First-principles data

tungsten(III) fluoride (WF3) (#221)
functional: r2SCAN+U
energy above competing phases: 32 meV/atom

Cd(OH)2 (Pmn21)
functional: DFT-r2SCAN
volume: 10 Å³/atom
lab value: Cd(OH)2 (Cm): volume 9.85 Å³/atom (diffraction)

rubidium sodium lead arsenide (Rb2NaPbAs2) (#72)
functional: DFT-r2SCAN
formation energy: -0.5 eV/atom

GaAlO3 (R3c), (11-20) surface, 4.9 Å film
functional: vdW-DF
surface electron affinity: 4.8 eV

AsGa2H2Sr (#1)
functional: DFT-r2SCAN
volume: 19 Å³/atom

LiBSiO4 (I-4), at 5 GPa
functional: mBJ
calculated smallest direct gap: 9.738 eV

singly negative NV centre in zinc-blende SiC with a lattice strain of (+0.5, +0.5, 0)% and a nuclear spin bath of 0.5% ¹³C and 1.5% ²⁹Si
functional: VASP (PBE) and PyCCE
contact coupling a of ¹³C at C1: 39.8 MHz
nuclear memories per centre: 0.193
Ramsey time T2*: 4.95 µs
Hahn-echo time T2: 3.16 ms

intermetallic Hf3Zr3ReBi2 (#189)
functional: PBEsol with the coupling to phonons
Sommerfeld coefficient γ: 77.17 mJ/(mol K²)

SrBe2(PO4)2 (P321)
functional: DFT-r2SCAN
density: 3.17 g/cm³
energy above competing phases: 11 meV/atom
cohesive energy: 5.91 eV/atom
lab value: SrBe2(PO4)2 (strontiohurlbutite, P21/c): density 3.244 g/cm³ (calculated from X-ray cell, X-ray diffraction)

calcium europium tin chloride (CaEuSnCl6) (#156)
functional: r2SCAN+rVV10, calibrated
isomer shift of ¹¹⁹Sn: 4.41 mm/s

lanthanum lutetium oxide (LaLuO3) (#187)
functional: DFT-PBEsol
bulk modulus: 110 GPa

nickel manganese selenide (Ni2MnSe2) (#71)
functional: DFT-r2SCAN
volume: 18 Å³/atom

ordered Cd0.5Zn0.5S0.5Se0.5 (#26), +1.2% uniaxial deformation along [010]
functional: DFT-PBEsol
volume: 24 Å³/atom

AsOsTe (#4)
functional: DFT-r2SCAN
magnetic moment: 0.0 μB/atom

hafnium titanium nitride (HfTi2N3) (#139)
functional: DFT-PBEsol
density of states within about 0.2 eV of the Fermi level: 0.352 states/eV per atom
shear modulus (Hill average): 183.1 GPa
Young's modulus (Hill average): 452.7 GPa
elastic constant C11: 542.2 GPa
elastic constant C12: 223.7 GPa
elastic constant C13: 115.9 GPa

lanthanum titanium nitride (LaTiN2) (#166)
functional: r2SCAN+rVV10
magnetic moment: 0.0 μB/atom